DFT results

PET-MAD-S 1.6 (machine-learned potential) run on tetragonal NaMgAs in P4/nmm, no. 129 finished: mean atomic volume = 23 A^3/atom; vs experiment: volume 23.26 Å³/atom (diffraction)
an independent-particle absorption spectrum (r2SCAN, shifted to HSE06's gap) run on orthorhombic potassium tritelluride in Immm, no. 71, gap: HSE06, wavelength: 589, thickness: 500 finished: computed blueshift of the optical absorption onset from the electronic band gap = 0.62 eV, variation of the optical absorption onset with polarisation = 1.25 eV, theoretical maximum solar cell efficiency for a film 500 nm thick = 16.0 %
r2SCAN+rVV10 run on orthorhombic K₂SbO₂(PO₄) in Pnma, no. 62 finished: D_calc = 3.62 g/cm³, energy above the convex hull of competing phases = -10 meV atom⁻¹, crystal binding energy relative to isolated atoms = 4.73 eV atom⁻¹; vs experiment: density 3.53 g/cm³ (orthorhombic, X-ray density from cell)
r2SCAN+rVV10 run on tetragonal BaPb₂F₆ in I4/mmm, no. 139 (remark: without LO-TO splitting) finished: highest-frequency Γ mode without LO–TO splitting = 338 cm⁻¹
SevenNet-l3i5 (machine-learned potential) run on rhombohedral double perovskite Ba₂BiTaO₆, neutral Ta-site vacancy (V_Ta), 40-atom host supercell, chemical potentials taken from the elemental phases finished: ΔE_f = 11.3 eV
PET-OMAD-S (machine-learned potential) run on RuB2 in Fddd (remark: without LO-TO splitting) finished: highest-frequency Γ mode without LO–TO splitting = 699 cm⁻¹
HSE run on monoclinic Li₄CuAlSe₄ in P2₁, no. 4 finished: computed energy band gap = 3.4 eV
PET-OMat-S (machine-learned potential) run on 4H-Au in P63/mmc finished: mean atomic volume = 18 A^3/atom; vs experiment: Au (Fm-3m): volume 16.88 Å³/atom (293 K, diffraction)